Computed values

crystal & symmetry & system & functional & remark & volume [Å³ per atom] & lab value \\
\hline
Pd$_3$ZrB & Pm-3m & - & PBEsol & - & 14.7 & - \\
Al$_3$RuSc$_6$ & P2$_1$/m & - & r²SCAN & - & 19.8 & - \\
PtPd$_2$V$_3$ & P4/mmm & +0.8% uniaxial strain along [110] & PET-OMat-S (machine-learned potential) & - & 14.2 & - \\
TiNbB4 & Pmma & 2 + 2 superlattice & r²SCAN+SOC & - & 8.9 & - \\
CsRb2InBr4 & P2/m & - & LDA & - & 36.9 & - \\
C$_{10}$H$_6$P$_4$O$_4$ & Fmmm & - & rVV10 & - & 13.8 & - \\
PdScAs$_2$ & P4/nmm & - & HSE06 & - & 17.6 & - \\
C & C2/m & +0.5% uniaxial strain along [100] & MEAM (force field) & doubtful: it relaxed to a cell whose proportions differ from the given one's by over 8% & 6.0 & unstrained C (Fd-3m): volume 5.67 Å³/atom (diffraction) \\